tetragonal Co5Nb4Sb5 (I-4, No. 82); r2SCAN; volume: 18.2 Å³/atom
trigonal ZnCdSeS (P3m1, No. 156); r2SCAN; volume: 24.0 Å³/atom
TiGeSe (P4/nmm); PET-MAD-S 1.6 (machine-learned potential); volume: 17.1 Å³/atom
monoclinic Np4CaO12 (C2/m, No. 12); r2SCAN+U; volume: 16.3 Å³/atom
hexagonal MoTiN2 (P63/mmc, No. 194); r2SCAN; volume: 9.8 Å³/atom
TlLaTe2 (R-3m); r2SCAN+rVV10; volume: 37.3 Å³/atom
monoclinic PdBa6Sb2N (P21/c, No. 14); r2SCAN+rVV10; volume: 37.1 Å³/atom
monoclinic SnLa6Sb2Te3 (C2/m, No. 12); r2SCAN+rVV10; volume: 34.5 Å³/atom
Ag2MgGaSe4 (I-4); r2SCAN+rVV10; volume: 25.2 Å³/atom
Y2SiI2 (R-3m); r2SCAN+D4; volume: 32.8 Å³/atom
monoclinic Sc2YLaS4 (P2/m, No. 10); r2SCAN; volume: 20.4 Å³/atom
Ga3Cd2 (R-3m); r2SCAN; volume: 20.4 Å³/atom
monoclinic AlGa2Mn3 (P2/m, No. 10); MACE-MPA-0 (machine-learned potential) (remark: doubtful: it relaxed to a cell whose proportions differ from the given one's by over 8%); volume: 13.6 Å³/atom
Heusler SnHfNi2; PBE+D3; volume: 15.0 Å³/atom [measured: volume = 15.19 Å³/atom (diffraction)]
Ti2NiRh2CuAl2 (P-4m2); r2SCAN; volume: 13.6 Å³/atom
cubic SnIrGe (F-43m, No. 216); r2SCAN; volume: 19.5 Å³/atom
BaCrO4 (Pnma); r2SCANh; volume: 15.3 Å³/atom [measured: volume = 15.38 Å³/atom (diffraction)]
tetragonal Ti2Zr2GeSi (P4mm, No. 99); PET-OMat-S (machine-learned potential); volume: 18.0 Å³/atom
cubic InNi2Ce (Fm-3m, No. 225); AM05; volume: 17.1 Å³/atom
PbHfV2O8 (P-3m1); r2SCAN; volume: 15.7 Å³/atom
CuIrTeO6 (P-31c); r2SCAN; volume: 11.2 Å³/atom
trigonal CoFe2 (P-3m1, No. 164), +1.2% biaxial strain in the (0001) plane; PBEsol; volume: 11.2 Å³/atom
rhombohedral InHCl2 (R-3m, No. 166); LDA; volume: 29.3 Å³/atom
B20 RhSi (P213); r2SCAN; volume: 12.8 Å³/atom [measured: RhSi (P21/c): volume = 13.04 Å³/atom (diffraction)]